Calculations on the iridium (111) surface covered with palladium and topped with platinum with RPBE with the computational hydrogen electrode yield an ORR overpotential η_ORR of 0.388 V.
Calculations on SrCdHf2O6 (R3) with HSE06 yield a calculated bandgap of 4.42 eV.
Calculations on SnAgBSe4 (Pc, monoclinic) with r²SCAN+rVV10 yield a calculated minimum vertical gap between the valence and conduction bands of 1.46 eV.
Calculations on KZr3C2O2 (R-3m) (wavelength: 633, thickness: 10) with PBEsol yield a minimum ħω_p over polarizations of 0.38 eV, a spectral width of the transparent region above the lowest plasmon frequency of 0.06 eV, a reflectivity at 633 nm of 40 %, a Q_LSP (−ε′/ε″) at 633 nm of 0.01, a CIE L* of 57 and a CIELAB red–green component of 17.
Calculations on PbHfO3 (lead hafnate) (P4mm, tetragonal) with HSE06 yield a formation enthalpy of -2.56 eV/atom.
Calculations on CsZnCl3 (Pm-3m) with PBEsol+D3 yield a bulk modulus B of 44 GPa.
With r²SCAN+U+V (U and V by linear response), we obtain for CrCuF6 (R-3, rhombohedral) (element: Cu) a r2SCAN+U+V max. site moment of 2.37 μB.
Calculations on VNbMgB6 (P-6m2, hexagonal) with r2SCAN yield a mass density of 4.93 g/cm³, a cohesive energy E_c of 6.13 eV/atom and a density of states at the Fermi level of 0.22 per eV per atom.
In the lab, CuBiSeCl2 (Pnma) shows a band gap of 1.33 eV (powder, 300 K, diffuse reflectance). With HSE06, we obtain for CuBiSeCl2 (Pnma, orthorhombic) a calculated minimum vertical gap between the valence and conduction bands of 1.80 eV.
Calculations on the (11-20) facet of NiAs-type SnPt (P63/mmc, hexagonal) (4.1 Å thick) with PBEsol yield an average distance from each atom to its closest neighbor of 2.685 Å, a film thickness measured between the outermost atomic centers of 2.948 Å and a min. internuclear distance of 2.685 Å.
With HSE06, we obtain for BaCsF3 (R3c, rhombohedral) a calculated bandgap of 7.71 eV.
Calculations on TiNi2Zn2SiO8 (Imm2, orthorhombic) with r²SCAN+rVV10 yield a magnetization M of 0.29 μB/atom.
Calculations on MnRbFr2O4 (P21/m, monoclinic) with r²SCAN+U yield a maximum local moment m_max of 1.54 μB, a net magnetization of 0.00 T and an E(lowest non-FM order) − E(FM) of -1 meV per magnetic atom.
With the Bethe-Salpeter equation (on r²SCAN's bands), we obtain for NbKO2F2 (Cmc21, orthorhombic) (gap: G0W0) a Bethe-Salpeter binding energy E_b of the first singlet exciton of 1.197 eV, an energy of the first bright exciton relative to the lowest singlet exciton of 314 meV and a singlet–triplet exchange splitting of the lowest exciton of 13.6 meV.
With r2SCAN, we obtain for GdCs5O4 (Cmc21, orthorhombic) a mass density of 4.98 g/cm³, a decomposition energy (negative if stable) of 33 meV atom⁻¹ and a cohesive energy E_c of 3.64 eV/atom.
Calculations on Li4SeO5 (C2/c) with r2SCAN yield a mass density of 3.23 g/cm³, a decomposition energy (negative if stable) of -22 meV atom⁻¹ and a cohesive energy E_c of 4.04 eV/atom.
Calculations on HfRh (Pm-3m) with r2SCAN yield a width of the photon-energy interval showing hyperbolic behaviour of 0.00 eV, a chroma √(a*² + b*²) of 25, a CIE L* of 65, a CIELAB red–green component of 24, a CIE 1976 colour parameter b* of 7 and a minimum ħω_p over polarizations of 7.09 eV.
With HSE06, we obtain for Bi2TeI (R-3m, rhombohedral) a calculated minimum vertical gap between the valence and conduction bands of 0.28 eV.
Calculations on CoH (cobalt monohydride) (P63/mmc, hexagonal) with r2SCAN yield a formation enthalpy of 0.12 eV/atom.
With r²SCAN+D3(BJ), we obtain for Sn3S2Se4 (P3m1, trigonal) (ε_[1-100] = +0.75%, uniaxial) an electron effective mass m* of 0.37 m_0.
Calculations on SrCaC2O6 (P21, monoclinic) with r2SCAN yield a mass density of 3.12 g/cm³, a decomposition energy (negative if stable) of 34 meV atom⁻¹ and a cohesive energy E_c of 6.03 eV/atom.
Calculations on ZrGeSb (P4/nmm) with LDA yield a calculated bandgap of 0.00 eV.
Calculations on antifluorite rubidium sulfide (Fm-3m, cubic) (-0.8% equibiaxial strain in (001)) with GW (G0W0 from PBE) yield a calculated bandgap of 3.63 eV.
Calculations on Zn2Ni3O8 (P63mc, hexagonal) with LAK yield a calculated largest energy gap near the Fermi level of 0.611 eV and a calculated electronic gap between occupied and empty levels of 0.611 eV.